First-principles data

ordered Sn0.25Ge0.75 (P-4m2, tetragonal), -0.5% biaxial strain parallel to (001)
functional: r2SCAN meta-GGA
lattice constant a: 4.149 Å
lattice constant c: 5.951 Å
density: 5.457 g/cm³
mean distance to the nearest neighbour: 2.524 Å
shortest distance from Sn to its first shell of neighbours: 2.615 Å
longest distance from Sn to its first shell of neighbours: 2.615 Å

cesium silver antimony chloride double perovskite
functional: GGA-PBE
lattice constant a: 10.844 Å
measured: a = 10.664 Å (single crystal, 213 K, single-crystal X-ray diffraction)

Sc5AlN6 (Pmmm)
functional: r2SCAN meta-GGA
lattice constant a: 3.132 Å
lattice constant b: 4.475 Å
lattice constant c: 9.400 Å
density: 4.232 g/cm³
mean distance to the nearest neighbour: 2.193 Å

Ti4O7 (tetratitanium heptoxide) (P-1, triclinic)
functional: r2SCAN meta-GGA
lattice constant a: 5.593 Å
lattice constant b: 6.924 Å
lattice constant c: 7.112 Å
cell angle α: 64.17 degrees
cell angle β: 71.09 degrees
cell angle γ: 74.89 degrees
measured: a = 5.593 Å (X-ray diffraction, on the paper's own axes)